Computed values

## CrSnVO6 in P42nm, No. 102
HSE results
maximum absolute local magnetic moment on Cr (atomic-sphere integration): 2.42 Bohr magnetons

## SnO(001) (P4/nmm)/RuP2(101) (Pnnm) interface
r²SCAN+rVV10 with HSE06 band edges results
valence-band offset (SnO minus RuP2): 0.08 eV
conduction-band offset (SnO minus RuP2): -0.72 eV

## ordered W0.5Mo0.5SeS in P-6m2, No. 187, point defect N(S)
r²SCAN+rVV10 with HSE06 band edges results
acceptor ionization energy (0/-): 0.09 eV
(0/-) charge transition level below the CBM: 1.17 eV

## AuCr on amorphous Al2O3
r²SCAN results
remark: a learned potential made the glass
vacuum work function of the electrode cleaved from the insulator: 4.47 eV
unrelaxed W_ad: 1.06 J/m²

## 10H-ZnS in P63mc, No. 186
r²SCAN results
K_0: 78 GPa
experiment: ZnS (zincblende, F-43m): bulk modulus = 76.9 GPa (experimental value quoted from literature)

## LiHfPtAl in F-43m, No. 216
HSE results
E_form: -1.02 eV atom⁻¹

## Ba2MgS3 in Pnma, No. 62, T = 600 K
r²SCAN+rVV10 results
intragrain lattice thermal conductivity along a for a grain size of 100 nm: 0.91 W/(m·K)
phonon thermal conductivity in the b direction inside one 100 nm grain: 1.4 W/(m·K)
c-axis lattice thermal conductivity of a single 100 nm grain: 0.73 W/(m·K)

## Ag2Ru2O7 in C2/m
r²SCAN results
remark: without LO-TO splitting
maximum zone-center phonon frequency (no LO-TO splitting): 811 cm^-1

## Mn3O2(TeO3)2 in C2/m, No. 12
r²SCAN+U+rVV10 results
exfoliation energy: 36.4 meV/Å^2
exfoliation energy excluding the vdW contribution: 19.2 meV/Å^2

## TiRuIr2Si5 in P3m1, No. 156
r²SCAN results
cell volume per atom: 15.6 Å^3/atom

## Ag3NbTe2Se2 in Cmm2, at 600 K
r²SCAN+rVV10 results
phonon frequency below which 50% of the heat is carried: 18 cm^-1
phonon frequency below which 90% of the heat is carried: 47 cm^-1

## LiGdCuTe4 in Pmm2, No. 25
r²SCAN results
E_form: -0.76 eV atom⁻¹

## Ho2S3 in Pnma, No. 62, T = 300 K
r²SCAN results
lattice contribution to the thermal conductivity: 3.5 W/(m·K)
isotopically pure κ_ph: 3.5 W/(m·K)
lattice thermal conductivity at a grain size of 100 nm: 2.5 W/(m·K)
lattice thermal diffusivity: 1.9 mm²/s
isochoric heat capacity per unit volume: 1.81 MJ/(m³ K)
heat-capacity-weighted mean anharmonic linewidth relative to frequency (%): 1.8

## Na6AtBr5 in C2/m, No. 12
r²SCAN shifted to the HSE06 gap+SOC results
photon energy at which the direct absorption coefficient reaches 1 μm⁻¹: 4.05 eV
computed offset of the absorption onset above the band gap: 0.09 eV
photon energy at which the direct absorption coefficient reaches 10 μm⁻¹: 5.70 eV
direct contribution to the absorption coefficient at 589 nm: 0.00 per μm
ideal solar cell efficiency η (thickness L = 0.5 μm, direct absorption): 0.0 %

## MgGa2O4(001) (spinel type) covered by Rh(001)
r²SCAN+rVV10 results
interface spacing: 2.20 angstrom

## Ca3Ga3SbSi2O14 in P321, holes
r²SCAN+SOC results
remark: The holes are so heavy that they may hop rather than move in bands, which the calculation assumes
thermoelectric power at 900 K and a carrier density of 1e+18 cm⁻³: 879 uV/K
thermoelectric power at 900 K and a carrier density of 1e+19 cm⁻³: 681 uV/K
thermoelectric power at 900 K and a carrier density of 1e+20 cm⁻³: 482 uV/K
thermoelectric power at 900 K and a carrier density of 1e+21 cm⁻³: 283 uV/K

## CoPt2Zn in I4/mmm, No. 139
r²SCAN results
Fermi-level density of states g(E_F) in the presence of SOC: 0.40 per eV per atom
atomisation energy per atom including spin-orbit effects: 4.43 eV atom⁻¹

## CaSnF6 in R-3, No. 148, point defect Sb(Sn), under the most favorable growth conditions for the defect
r²SCAN with HSE06 band edges results
energy of formation for net charge +1 with the electron chemical potential at the VBM: -4.68 eV
energy of formation for net charge -1 with the electron chemical potential at the VBM: 6.98 eV

## Ta2Mn3Fe in P63/mmc, No. 194
r²SCAN results
single-crystal elastic constant C11: 316 GPa
single-crystal elastic constant C12: 96.4 GPa
single-crystal elastic constant C13: 89.1 GPa
single-crystal elastic constant C33: 318 GPa
single-crystal elastic constant C44: 116 GPa

## Ag4Au5 in I4/mmm, No. 139
r²SCAN results
wavelength of the dip in reflectivity: 440 nm
dip reflectance: 36 %

## SrMg2Pd2Sn2 in R-3m, No. 166
r²SCAN results
ε_2 at 0.5 eV excluding the intraband (Drude) term: 67
ε_2 at 0.75 eV excluding the intraband (Drude) term: 41
ε_2 at 1 eV excluding the intraband (Drude) term: 29
ε_2 at 1.25 eV excluding the intraband (Drude) term: 17
ε_2 at 1.5 eV excluding the intraband (Drude) term: 11
ε_2 at 2 eV excluding the intraband (Drude) term: 5.2

## CH7F5N6O2S in P-1, No. 2
HSE results
computed E_g (direct): 5.12 eV
computed fundamental gap including spin–orbit effects: 5.12 eV

## LiNbO3-type MgTiO3 in R3c
DFT-LDA results
E_form: -3.22 eV atom⁻¹
experiment: MgTiO3 (R-3): formation enthalpy = -3.258 eV/atom (powder, 298 K, quoted from thermochemical tables)

## Sr2CuO3 in Immm, No. 71, point defect Vac(Cu)^{×}, Cu-rich chemical potentials
r²SCAN results
defect formation enthalpy ΔH_f: 1.76 eV